Simulation summary

HSE12s run on Ni2CuIn3 (P-3m1) finished: volume per atom = 15.6 Å^3/atom
r2SCAN+rVV10 run on Cs3Rb4NaBr8 (R-3m) finished: volume per atom = 41.2 Å^3/atom
rev-vdW-DF2 run on Zr4S6SeTe (P3m1) finished: volume per atom = 23.6 Å^3/atom
PET-OMat-S+D3(BJ) (machine-learned potential) run on monoclinic As1 F6 N1 S2 (C2/m, #12), at 2 GPa finished: volume per atom = 14.5 Å^3/atom
r2SCAN+rVV10 run on orthorhombic As2 La3 Sb1 (Immm, #71) finished: volume per atom = 31.2 Å^3/atom
r2SCAN+rVV10 run on monoclinic Cu1 O3 Se1 (C2/m, #12) finished: volume per atom = 13.8 Å^3/atom; vs observed: Cu1 O3 Se1 (P-1): volume 13.20 Å³/atom (diffraction)
optB86b-vdW run on cubic F32 Ge7 P1 (I4̄3m, #217) finished: volume per atom = 15.8 Å^3/atom
DFT (r2SCAN) run on tetragonal Ga3 Pt12 Sb1 (P4/mmm, #123) finished: volume per atom = 15.3 Å^3/atom
DFT (r2SCAN) run on hexagonal Ba1 Ni3 Zn2 (P6/mmm, #191) finished: volume per atom = 16.2 Å^3/atom
DFT (r2SCAN) run on tetragonal Ge4 Pd3 Sn1 Sr2 (P4̄m2, #115) finished: volume per atom = 20.8 Å^3/atom
DFT (LDA) run on HP3-SiS₂, biaxially strained by +1.6% in the (110) plane finished: volume per atom = 20.8 Å^3/atom; vs observed: unstrained SiS2 (I-42d): volume 21.34 Å³/atom (diffraction)
DFT (r2SCAN) run on L21 PrAg₂In (remark: not the ground state; doubtful: the run may have ended in a false, metastable or unconverged electronic or spin state) finished: volume per atom = 22.7 Å^3/atom; vs observed: volume 22.13 Å³/atom (diffraction)
DFT (PBEsol) run on trigonal As1 Ir1 O6 Rb1 (P312, #149) (remark: doubtful) finished: volume per atom = 15.6 Å^3/atom
DFT (r2SCAN) run on triclinic C3 Ge2 Si3 Sn4 (P1, #1) finished: volume per atom = 19.7 Å^3/atom
DFT (r2SCAN) run on bixbyite Gd₂O₃ finished: volume per atom = 15.8 Å^3/atom; vs observed: volume 15.80 Å³/atom (293 K, diffraction)
DFT (r2SCAN) run on monoclinic Cl2 Cu5 S2 (C2/m, #12) finished: volume per atom = 17.1 Å^3/atom